Task: estimate the PBEsol+DMFT at 600 K, paramagnetic result for layered perovskite SRO214.
Answer: DFT+DMFT mass enhancement factor 2.17, γ_DMFT per f.u. 21.0 mJ/(mol K²), DMFT local moment μ_loc (instantaneous) 1.788 Bohr magnetons, local magnetic moment at long times in dynamical mean-field theory 1.01 Bohr magnetons and paramagnetic DMFT band gap 0.0 eV
In experiments on it, the Sommerfeld coefficient is 38.22 mJ/(mol K²) (from 1.5 to 7 K, from the heat capacity, on a single crystal).

Q: What does PBEsol+DMFT at 600 K, paramagnetic give for cubic SrVO3 [Pm-3m, cubic]?
A: The DFT+DMFT mass enhancement factor is 1.65, the γ_DMFT per f.u. is 7.8 mJ/(mol K²), the DMFT local moment μ_loc (instantaneous) is 1.58 Bohr magnetons, the local magnetic moment at long times in dynamical mean-field theory is 0.39 Bohr magnetons and the paramagnetic DMFT band gap is 0.0 eV.
In experiments on SrVO3 (Pm-3m), the Sommerfeld coefficient is 8.2 mJ/(mol K²) (from about 0.5 to 20 K, by heat-pulse calorimetry, on a polycrystal).